| Crystal | Space group | Case | measured | Functional | Remark | Result |
|---|---|---|---|---|---|---|
| Hf3Ir | I-42m | - | - | a learned potential, harmonic, on a structure that the potential relaxed and DFT didn't | - | ω_upper/ω_lower of the lowest phonon gap (MLIP, 1 if none) 1; zero-point energy from a machine-learned potential 19.5 meV atom⁻¹; vibrational entropy at 298 K by a learned potential 175.6 J/(mol K) |
| face-centered cubic lead (Pb) | - | - | linear thermal expansion coefficient 29 10⁻⁶/K (fcc, 273 to 373 K), Grüneisen parameter 2.73 (fcc), heat capacity 26.9 J/(mol K) (at STP), standard entropy 64.81 J/(mol K) (cubic, 298 K) | PET-OMAD-S (machine-learned potential) | - | α_V/3 (300 K) 31.51 ppm/°C; Gruneisen gamma at 300 K 2.680; heat capacity at constant pressure (300 K) 26.73 J/(mol K); entropy at 298.15 K 64.92 J/(mol K) |
| tetragonal BiPb2Tl | P4/mmm | - | - | PBEsol, quasi-harmonic to first order, at constant pressure, with the electrons' part, if any | - | C_p at 300 K (PBEsol) 107.2 J/(mol K) |
| cubic PtLiH3 | Pm-3m | - | - | PBEsol, harmonic, at constant volume | - | isochoric heat capacity at T = 298 K from harmonic lattice dynamics (DFT-PBEsol) 79.0 J/(mol K) |
| D022 tantalum trialuminide (TaAl3) | I4/mmm | - | - | PET-OMAD-S (machine-learned potential) | - | entropy at 298.15 K 100.92 J/(mol K) |
| Th2CN | R-3m | - | - | PBEsol, quasi-harmonic to first order, at constant pressure, with the electrons' part, if any | - | C_p at 300 K (PBEsol) 92.4 J/(mol K) |
| monoclinic Mg10O10S | P2 | - | - | a learned potential, harmonic, on a structure that the potential relaxed and DFT didn't | - | ω_upper/ω_lower of the lowest phonon gap (MLIP, 1 if none) 1; zero-point energy from a machine-learned potential 74.9 meV atom⁻¹; vibrational entropy at 298 K by a learned potential 290 J/(mol K) |
| rhombohedral CdK2Cs2P2 | R-3m | element: K | - | r2SCAN+rVV10, harmonic | - | upper bound over lower bound of the lowest forbidden phonon frequency range (DFT-r2SCAN, 1 if there is none) 1.13; vibrational zero-point energy at the r²SCAN level 19.8 meV atom⁻¹; vib. entropy (298 K, r2SCAN) 340.2 J/(mol K); r2SCAN K-projected mean phonon frequency ⟨ω⟩ 92 cm-1; r²SCAN average force constant of potassium 22 N/m; single-axis r.m.s. atomic displacement √⟨u²⟩ of K at T = 0 K (r2SCAN meta-GGA) 0.074 angstrom |
| BaTb2MgO5 | Immm | - | - | r2SCAN, quasi-harmonic to first order, at constant pressure, with the electrons' part, if any | - | C_p(300 K) from r2SCAN 189.9 J/(mol K) |
| rhombohedral Ho5O7Cl | R-3m | - | - | a learned potential, harmonic, on a structure that the potential relaxed and DFT didn't | - | ω_upper/ω_lower of the lowest phonon gap (MLIP, 1 if none) 1.04; zero-point energy from a machine-learned potential 53.7 meV atom⁻¹; vibrational entropy at 298 K by a learned potential 320 J/(mol K) |
| NaCl-type lithium iodide (LiI) | - | - | linear thermal expansion coefficient 56 10⁻⁶/K (273 to 350 K), Grüneisen parameter 2.26 (rock salt, single crystal, 295 K, thermodynamic), heat capacity 50.28 J/(mol K) (298.15 K), standard entropy 86.78 J/(mol K) (298.15 K) | GGA-PBEsol | - | α_V/3 (300 K) 45.78 ppm/°C; Gruneisen gamma at 300 K 2.022; heat capacity at constant pressure (300 K) 51.78 J/(mol K); entropy at 298.15 K 82.74 J/(mol K) |
| monoclinic PtSi2As2 | P21 | - | - | a learned potential, harmonic, at constant volume, on a structure that the potential relaxed and DFT didn't | - | harmonic heat capacity at 298 K by a learned potential 108.5 J/(mol K) |
| hexagonal Zn3Ni2Y | P6/mmm | element: Y | - | a learned potential, harmonic, on a structure that the potential relaxed and DFT didn't | - | ω_upper/ω_lower of the lowest phonon gap (MLIP, 1 if none) 1; zero-point energy from a machine-learned potential 28.9 meV atom⁻¹; vibrational entropy at 298 K by a learned potential 205.8 J/(mol K); yttrium phonon band centre from a machine-learned interatomic potential 129 cm-1; one-dimensional root-mean-square displacement of yttrium at 298 K (MLIP) 0.080 angstrom |
| monoclinic TiLaSrO4 | C2/m | - | - | PBEsol+DMFT at 600 K | - | electronic heat capacity coefficient by DMFT 28.0 mJ/(mol K²) |
| orthorhombic Ru3Y2Ge5 | Ibam | - | - | PBEsol, quasi-harmonic to first order, at constant pressure, with the electrons' part, if any | - | C_p at 300 K (PBEsol) 240 J/(mol K) |
| NaCl-type sodium hydride (NaH) | - | - | linear thermal expansion coefficient 64 10⁻⁶/K (300 to 673 K), heat capacity 36.4 J/(mol K) (298.15 K, evaluated compilation), standard entropy 40 J/(mol K) (298.15 K, evaluated compilation) | GGA-PBE | doubtful | α_V/3 (300 K) 37.35 ppm/°C; Gruneisen gamma at 300 K 1.284; heat capacity at constant pressure (300 K) 36.14 J/(mol K); entropy at 298.15 K 38.96 J/(mol K) |